Calculated properties

- Ga3Al2As4Sb [R3m]: PET-OMAD-S (machine-learned potential) lowest ω_opt(Γ) (< 0 if imaginary) 37.10 cm⁻¹
- zirconium hafnium titanium oxide ZrHfTiO [Immm]: MACE-MPA-0 (machine-learned potential) bulk modulus K 129 GPa
- lanthanum platinum gallium arsenide La2Pt4GaAs3 [P-4m2]: r2SCAN meta-GGA minimum Pt–As interatomic distance 2.48 Å, minimum Pt–Ga interatomic distance 2.53 Å, minimum La–As interatomic distance 3.31 Å
- schafarzikite (FeSb2O4): r2SCAN+U (remark: with HSE06's ε∞) ω_max(Γ) with LO-TO splitting 731 cm⁻¹
- yttrium phosphide YP5 [P21/m], C_P, Wyckoff 4f, x = 0.38, y = 0.59, z = 0.05: r2SCAN with HSE06 band edges no. of unpaired electrons for defect charge +1 0.00, no. of unpaired electrons for defect charge 0 1, no. of unpaired electrons for defect charge -1 0.00
- SiSe2 [P21/c], As_Se, Wyckoff position 4e at (0.49, 0.19, 0.73): r2SCAN+rVV10 with HSE06 band edges no. of unpaired electrons for defect charge +1 0.00, no. of unpaired electrons for defect charge 0 1, no. of unpaired electrons for defect charge -1 0.00
- In3AlAs2Bi2 [P3m1]: PET-OMat-S (machine-learned potential) bulk modulus K 38 GPa
- Ca2Ru2Ga2C [C2/m]: r2SCAN meta-GGA electron occupation of the 4d subshell per ruthenium atom 7.4, barycentre of the filled part of the Ru 4d band referenced to the Fermi energy -2.45 eV, electron occupation of the 4s subshell per gallium atom 1.3, barycentre of the filled part of the Ga 4s band referenced to the Fermi energy -6.41 eV, electron occupation of the 4p subshell per gallium atom 2.5, barycentre of the filled part of the Ga 4p band referenced to the Fermi energy -2.10 eV
- intermetallic Sc2NiPt [Amm2]: r2SCAN meta-GGA optical absorption per unit volume of a small spherical particle in water between 400 and 700 nm 17 μm²/μm³, optical absorption per unit volume of a small spherical particle in water between 700 and 1350 nm 5.5 μm²/μm³
- yttrium copper tin selenide YCuSnSe3 [P21/m]: r2SCAN shifted to the HSE06 gap n(589 nm) nearly ⊥ bc 3.34, index of refraction along b at a wavelength of 589 nm 3.71, principal index of refraction at λ = 589 nm with vibration direction 3° from c 3.94
- S [Cmcm], 8 GPa: SCAN+rVV10 volume 19 Å³/atom [observed: S (Fddd) at ambient pressure: volume = 25.32 Å³/atom (diffraction)]
- Y8In2Ga [C2/m]: r2SCAN meta-GGA net magnetic moment μ 0.1 Bohr magnetons per atom
- potassium gold sulfide K4Au6S5 [P-62c]: r2SCAN+rVV10 minimum Au–S interatomic distance 2.31 Å, minimum K–S interatomic distance 3.14 Å
- TiAmO3Cl [C2/m]: r2SCAN meta-GGA effective valence band density of states (300 K) 4.1e+20 per cm³, spacing between the uppermost valence band and the next one of like spin 0.04 eV, energy distance to the opposite-spin VBM 2.20 eV
- anti-ReO3 Cu3N, Cr_Cu, at the chemical potentials of the host's decomposition phases: r2SCAN with HSE06 band edges E_form at the VBM (q = 0) 1.98 eV, E_form at the VBM (q = -1) 3.73 eV
- ruthenium germanide RuGe [Pnma]: r2SCAN meta-GGA bulk modulus K 201 GPa
- BaSrZn10 [Pmmm]: r2SCAN meta-GGA reflectance at a wavelength of 450 nm 70 %, reflectance at a wavelength of 550 nm 67 %, reflectance at a wavelength of 633 nm 62 %, reflectance at a wavelength of 650 nm 62 %
- 1L-WS2/1L-MoSi2N4: r2SCAN+rVV10 with HSE06 band edges (remark: this method failed a lab check: barrier for holes) valence band offset of MoSi2N4 with respect to WS2 -0.136 eV
- Co3PtPd3Al [C2/c]: PET-OMat-S (machine-learned potential) ΔEf -0.2 eV per atom
- scandium indium aluminum nitride Sc2In3AlN6 [Pmm2], C_N (site 4 of 6), 1 out of 12: r2SCAN+D3(BJ)-ATM ΔE_sub 3.8 eV
- V2CuGa [Ama2]: DFT (PBEsol) ΔEf 0.0 eV per atom
- zirconium niobium germanide Zr2NbGe2 [P4/mbm]: r2SCAN meta-GGA volume 18 Å³/atom
- sodium cadmium chloride Na2CdCl4 [Pbam], hole-type charge carriers: r2SCAN with spin–orbit coupling peak relaxation-time-normalized power factor at room temperature 21 ×10¹⁰ W/(m K² s), peak relaxation-time-normalized power factor at 600 K 27 ×10¹⁰ W/(m K² s), peak relaxation-time-normalized power factor at 900 K 29 ×10¹⁰ W/(m K² s)
- lithium copper sulfide Li3CuS2 [Ibam]: r2SCAN meta-GGA calculated band gap 2.2 eV
- Cs2CdH2Br6 [C2/m]: HSE06 hybrid DFT calculated direct gap Eg^dir 3.92 eV, calculated band gap with SOC 3.80 eV
- intermetallic YAg2Ga2 [I4/mmm]: DFT (PBEsol) (remark: without LO-TO splitting) ω_max(Γ) 257 cm⁻¹
- KPuO2(NO3)3 [C2/c]: r2SCAN meta-GGA density of states effective mass for electrons 23 m₀, NC (300 K) 2.8e+21 per cm³, energy separation to the next conduction band of the same spin 0.00 eV, energy of the opposite-spin conduction band minimum above the CBM 0.41 eV, valence band DOS mass 21 m₀, effective valence band density of states (300 K) 2.3e+21 per cm³
- Hf3Si2 on GaSb(110): r2SCAN meta-GGA interfacial energy σ 0.94 J/m²
- cesium strontium manganese fluoride Cs3SrMn2F9 [P-3m1]: r2SCAN+U minimum Mn–F interatomic distance 2.12 Å, minimum Sr–F interatomic distance 2.39 Å, minimum Cs–F interatomic distance 3.12 Å
- C15H13F [Cc], S_F: r2SCAN+rVV10 with HSE06 band edges no. of unpaired electrons for defect charge 0 1, no. of unpaired electrons for defect charge -1 0.00
- Ta4SiC2P [P-6m2]: r2SCAN meta-GGA free-carrier plasma frequency 4.25 eV, RMS Fermi velocity 6.07 ×10⁵ m/s, figure of merit ρ0λ 17.8 ×10⁻¹⁶ Ω m², minimum unscreened plasma frequency 4.18 eV, largest intraband plasma frequency 4.37 eV, product of resistivity and electron mean free path along the most favourable axis 16.5 ×10⁻¹⁶ Ω m²
- lithium holmium sulfide Li3Ho5S8 [R-3m]: r2SCAN meta-GGA shear modulus 45.6 GPa, tensile modulus 112 GPa